DFT results

With r²SCAN+rVV10, we obtain for cubic Na$_{3}$AgBr$_{4}$ in Pm$\bar{3}$m, cubic an average volume per atom of 24.9 Å3/atom.

With r²SCAN, we obtain for β-SrSi2 in I41/amd a plasma energy of 3.60 eV, an RMS Fermi velocity of 6.45 ×10⁵ m/s, a bulk resistivity × electron mean free path of 25.3 ×10⁻¹⁶ Ω m², a smallest intraband plasma frequency of 2.93 eV, a maximum Drude plasma frequency of 3.90 eV and a resistivity × MFP along the best axis of 22.1 ×10⁻¹⁶ Ω m².

With r²SCAN+rVV10, we obtain for Fm-3m Co(111) on P-3m1 Ge2Sb2Te5(0001) a shortest interatomic distance across the interface of 2.63 Å and a dipole-induced potential shift at the interface of 0.97 eV.

When unstrained RuSi (P213) is measured, the band gap is 0.26 eV (electrical transport). Calculations on B20 RuSi (+1% uniaxial strain along [110], other dimensions held) with vdW-DF3-opt2 yield a calculated minimum direct energy gap of 0.315 eV.

Calculations on hexagonal MnPdSi in P$\bar{6}$2m, hexagonal with r²SCAN yield a net spin moment of 0.00 Bohr magnetons per atom.

Calculations on the N$_{\mathrm{O}}$ defect in monoclinic Cd$_{2}$(SO$_{4}$)(OH)$_{2}$ in C2/c, monoclinic (site 8f at 0.11 0.42 0.41, in the growth that favours it most) with r²SCAN with HSE06 band edges yield a defect formation energy at the valence band maximum (q = +1) of 2.61 eV, a defect formation energy at the valence band maximum (q = 0) of 3.57 eV and a defect formation energy at the valence band maximum (q = -1) of 5.90 eV.

Calculations on orthorhombic YNi$_{5}$Al in Pnma, orthorhombic with r²SCAN yield an Y 4d electron count per atom (filled states) of 2.4, an yttrium 4d band centre (filled states only, Fermi level at zero) of -2.88 eV, a Ni 3d electron count per atom (filled states) of 8.9, a nickel 3d band centre (filled states only, Fermi level at zero) of -1.96 eV, an Al 3p electron count per atom (filled states) of 2.4 and an aluminum 3p band centre (filled states only, Fermi level at zero) of -3.49 eV.

With r²SCAN, we obtain for trigonal NaHf$_{2}$BO$_{2}$ in P$\bar{3}$m1, trigonal an average volume per atom of 12.8 Å3/atom.

Calculations on monoclinic Li$_{2}$CuCdCl$_{6}$ in C2/c, monoclinic with r²SCAN+U yield an electric field gradient V$_{zz}$ at Li of -0.044 ×10²¹ V/m², a quadrupole asymmetry parameter for lithium of 0.36, a magnitude of C$_{Q}$(Li) of 0.043 MHz, a frequency of the uppermost Li NQR line of 0.022 MHz, an electric field gradient V$_{zz}$ at Cu of 18.8 ×10²¹ V/m² and a quadrupole asymmetry parameter for copper of 0.48.

With r²SCAN+SOC, we obtain for cubic Mn$_{2}$FeGe in F$\bar{4}$3m, cubic an anisotropy constant K of 1.01 MJ/m³ and a magnetocrystalline anisotropy energy of 0.11 meV per magnetic atom.

With r²SCAN, we obtain for cubic Cs$_{2}$TlLuF$_{6}$ in Fm$\bar{3}$m, cubic an E above hull of 8 meV/atom, a cohesive energy per atom of 4.64 eV/atom, a ρ of 5.75 g/cm³ and a ΔH$_{f}$ (incl. SOC) of -3.312 eV/atom.

With r²SCAN, we obtain for orthorhombic AgPtRhO$_{4}$ in Imma, orthorhombic a highest lattice vibrational frequency of 631 cm⁻¹, a highest Γ-point LO phonon wavenumber of 631 cm⁻¹, a mean phonon frequency of 365 cm⁻¹, a Debye temperature from the mean phonon frequency of 700 K, a largest phonon band gap of 84 cm⁻¹ and a zero-point vibrational energy (ZPVE) of 67.8 meV/atom.

With r²SCANh, we obtain for CsNaLaTaO5 in P4/nmm a formation energy per atom of -2.99 eV/atom.

Calculations on tetragonal Sc$_{8}$Te in I4/mmm, tetragonal with r²SCAN yield a bare intraband plasma frequency ħω_p of 1.75 eV, an energy of the lowest-lying plasmon of 13.99 eV, a localised surface plasmon Q factor (−ε$_{1}$/ε$_{2}$) for 633 nm light of 0.18, a solar-weighted absorptance of an optically thick sample of 44 %, a VLT (10 nm film) of 33 % and a width of the hyperbolic region of 0.00 eV.

Calculations on cubic MoFe$_{3}$Te$_{4}$ in P$\bar{4}$3m, cubic with GGA-PBEsol yield a DOS within ~0.2 eV of E$_{F}$ of 1.175 states/eV per atom, a degree of spin polarisation around E$_{F}$ of -83.17 % and a highest spin moment of any atom of 2.545 Bohr magnetons.

With r²SCAN, we obtain for Sr2In2Ge3 in C2/m a calculated band gap of 0.00 eV.

Calculations on interstitial C in Al7BN8 in Cm (in the growth that favours it most) with r²SCAN with HSE06 band edges yield a defect formation energy at the valence band maximum (q = +4) of -3.52 eV, a defect formation energy at the valence band maximum (q = +3) of -1.77 eV, a defect formation energy at the valence band maximum (q = 0) of 4.21 eV, a defect formation energy at the valence band maximum (q = -1) of 7.78 eV and a defect formation energy at the valence band maximum (q = -2) of 11.70 eV.

Calculations on tetragonal Ir$_{5}$Al$_{4}$Ge in P4/mmm, tetragonal (+1% uniaxial strain along [110]) with GGA-PBEsol (remark: doubtful) yield a DOS within ~0.2 eV of E$_{F}$ of 0.350 states/eV per atom.

Calculations on Mn2O3 in Pbca with r²SCAN+U yield a hole effective mass along the b axis of 3.5 m₀, a hole mass along the a-axis of 4.0 m₀ and a m$_{h}$* (∥ c) of 4.5 m₀.

With r²SCAN+SOC, we obtain for monoclinic CuGeSiP$_{3}$ in Cm, monoclinic (remark: The undoped crystal's own electrons and holes change the coefficient by 10 μV/K or more up to 10²⁰ per cm³ at 300 K, up to 10²⁰ at 600 K and up to 10²⁰ at 900 K, and the second set's often at heavier doping and lower temperature too. Those values, of which some even have their sign reversed, hang on the overlap, and on giving electrons and holes the same relaxation time. r2SCAN can close a real gap. HSE06 gives these bands a gap of 0.37 eV) a relaxation-time-normalized electrical conductivity of the undoped crystal at 300 K of 6.1 ×10¹⁸ per Ω m s, a relaxation-time-normalized electrical conductivity of the undoped crystal at 600 K of 12 ×10¹⁸ per Ω m s and a relaxation-time-normalized electrical conductivity of the undoped crystal at 900 K of 18 ×10¹⁸ per Ω m s.

With r²SCAN+rVV10, we obtain for tetragonal W$_{2}$B (001) deposited on CaCu5-type ThIr$_{5}$ (10$\bar{1}$0) a W$_{sep}$ of 5.30 J/m^2, a shortest interatomic distance across the interface of 2.40 Å and a junction contact potential of -0.37 eV.

Calculations on MnInHfS3 in Cmcm with r²SCAN yield a magnitude of C$_{Q}$(In) of 148 MHz, a frequency of the uppermost In NQR line of 23.8 MHz, an electric field gradient V$_{zz}$ at Hf of 8.77 ×10²¹ V/m², a quadrupole asymmetry parameter for hafnium of 0.17, a magnitude of C$_{Q}$(Hf) of 714 MHz and a frequency of the uppermost Hf NQR line of 153 MHz.

In experiments on Sb2TeSe2 (R3m), the volume is 28.79 Å³/atom (diffraction). With r²SCAN+rVV10, we obtain for rhombohedral Sb$_{2}$TeSe$_{2}$ in R3m, rhombohedral an average volume per atom of 29.0 Å3/atom.

With r²SCAN with HSE06 band edges, we obtain for the V$_{\mathrm{Sb}}$ defect in double perovskite Sr$_{2}$ScSbO$_{6}$ in P2$_{1}$/c, monoclinic (in the growth that favours it most) (remark: further charges may be stable) a defect formation energy at the valence band maximum (q = +3) of 1.84 eV, a defect formation energy at the valence band maximum (q = +2) of 3.88 eV, a defect formation energy at the valence band maximum (q = +1) of 5.78 eV, a defect formation energy at the valence band maximum (q = 0) of 7.31 eV, a defect formation energy at the valence band maximum (q = -1) of 9.00 eV and a defect formation energy at the valence band maximum (q = -2) of 11.40 eV.